{"formula": "tetragonal LuYV2O8", "sg": "I-4m2", "xc": "r2SCAN", "density [g/cm³]": 5.25, "energy above competing phases [meV/atom]": 2, "cohesive energy [eV/atom]": 6.65}
{"formula": "Gd2S3-type Sc2O3", "observed": "Sc2O3 (Ia-3): formation enthalpy -1910.6 kJ/mol", "xc": "r2SCAN", "formation energy [eV per atom]": -3.7}
{"formula": "2H-ZnS", "case": "-0.75% equibiaxial strain in (0001)", "observed": "unstrained ZnS (P63mc): volume 19.81 Å³/atom (diffraction)", "xc": "PET-OMAD-S (machine-learned potential)", "volume [Å³ per atom]": 19}
{"formula": "trigonal RbInP2S6", "sg": "P312", "xc": "HSE06", "magnetic moment [μB per atom]": 0.0}
{"formula": "hexagonal In2SeS", "sg": "P-6m2", "xc": "PBE+D3", "lowest optical phonon at the zone centre (negative if imaginary) [cm⁻¹]": 22.43}
{"formula": "InAl3O6", "sg": "R-3", "xc": "PBEsol", "static dielectric constant": 11}
{"formula": "trigonal VNbC", "sg": "P3m1", "xc": "PET-OMAD-S (machine-learned potential)", "lowest optical phonon at the zone centre (negative if imaginary) [cm⁻¹]": 190.5}
{"formula": "tetragonal Tl4AuTe2I", "sg": "I4/mcm", "xc": "r2SCAN", "formation energy [eV per atom]": -0.3}
{"formula": "CoO2", "case": "free-standing 2D crystal, parallel-stacked bilayer, O on top of O", "xc": "r2SCAN+D3(BJ)", "density of states within about 0.2 eV of the Fermi level [states/eV per atom]": 0.650, "spin polarisation near the Fermi level [%]": -99.53, "largest spin moment on one atom [μB]": 0.721, "binding energy of the two layers [J/m²]": 0.230}
{"formula": "monoclinic Na11Pt2Au7", "sg": "Cm", "xc": "PBEsol", "formation energy [eV per atom]": -0.2}
{"formula": "rocksalt TiC", "sg": "Fm-3m", "observed": "density 4.91 g/cm³ (cubic fcc), cohesive energy 328 kcal/mol", "xc": "r2SCAN", "density [g/cm³]": 4.91, "energy above competing phases [meV/atom]": -48, "cohesive energy [eV/atom]": 7.13, "states at Fermi level [per eV per atom]": 0.12}
{"formula": "orthorhombic Cu2ZnGa", "sg": "Pnma", "xc": "a learned potential, Reuss's bound at 300 K, on a structure that the potential relaxed and DFT didn't", "Reuss bulk modulus at 300 K by a learned potential [GPa]": 107.1}